rock-salt NaCl (space group Fm-3m) by PET-OMAD-S (machine-learned potential) -> mean linear thermal expansion coefficient at 300 K 36.99 10⁻⁶/K, mean Grüneisen parameter at 300 K 1.547, heat capacity at constant pressure at 300 K 50.34 J/(mol K), entropy at 298.15 K 72.32 J/(mol K) [expt.: linear thermal expansion coefficient 40 10⁻⁶/K (halite, 273 to 373 K), Grüneisen parameter 1.57 (283 K), heat capacity 49.71 J/(mol K) (298 K), standard entropy 72.13 J/(mol K) (298.15 K)]
Si₃C₅ (space group P-43m) by DFT (PBEsol) -> mean linear thermal expansion coefficient at 300 K 2.540 10⁻⁶/K, mean Grüneisen parameter at 300 K 0.827, heat capacity at constant pressure at 300 K 101.44 J/(mol K), entropy at 298.15 K 58.656 J/(mol K)
copper indium gallium oxide Cu₃InGa₂O₆ (space group C2/m) by PET-OMAD-S (machine-learned potential) -> mean linear thermal expansion coefficient at 300 K 6.411 10⁻⁶/K, mean Grüneisen parameter at 300 K 0.981, heat capacity at constant pressure at 300 K 238.4 J/(mol K), entropy at 298.15 K 268.3 J/(mol K)
hafnium titanium carbide HfTiC₂ (space group P4/mmm) by DFT (PBEsol) -> mean linear thermal expansion coefficient at 300 K 5.942 10⁻⁶/K, mean Grüneisen parameter at 300 K 1.671, heat capacity at constant pressure at 300 K 73.72 J/(mol K), entropy at 298.15 K 65.20 J/(mol K)
Rh (space group Fm-3m) by PET-OMAD-S (machine-learned potential) -> mean linear thermal expansion coefficient at 300 K 8.341 10⁻⁶/K, mean Grüneisen parameter at 300 K 2.387, heat capacity at constant pressure at 300 K 23.81 J/(mol K), entropy at 298.15 K 29.71 J/(mol K) [expt.: linear thermal expansion coefficient 8.3 10⁻⁶/K (mean coefficient), Grüneisen parameter 2.26, heat capacity 25 J/(mol K), standard entropy 7.53 cal/(mol K) (fcc)]
hafnium aluminum boride HfAlB₄ (space group Pmmm) by DFT (PBEsol) -> mean linear thermal expansion coefficient at 300 K 7.420 10⁻⁶/K, mean Grüneisen parameter at 300 K 1.740, heat capacity at constant pressure at 300 K 98.04 J/(mol K), entropy at 298.15 K 81.96 J/(mol K)
wurtzite GaN (space group P63mc) by PET-OMAD-S (machine-learned potential) -> mean linear thermal expansion coefficient at 300 K 4.113 10⁻⁶/K, mean Grüneisen parameter at 300 K 0.859, heat capacity at constant pressure at 300 K 35.96 J/(mol K), entropy at 298.15 K 33.86 J/(mol K) [expt.: linear thermal expansion coefficient 5.59 10⁻⁶/K (hexagonal, used for in-plane mismatch), heat capacity 36 J/(mol K), standard entropy 36.4 J/(mol K) (at 298 K, by low-temperature heat-capacity calorimetry)]
B2 RuTi (space group Pm-3m) by DFT (PBEsol) -> mean linear thermal expansion coefficient at 300 K 6.379 10⁻⁶/K, mean Grüneisen parameter at 300 K 1.671, heat capacity at constant pressure at 300 K 46.16 J/(mol K), entropy at 298.15 K 52.34 J/(mol K)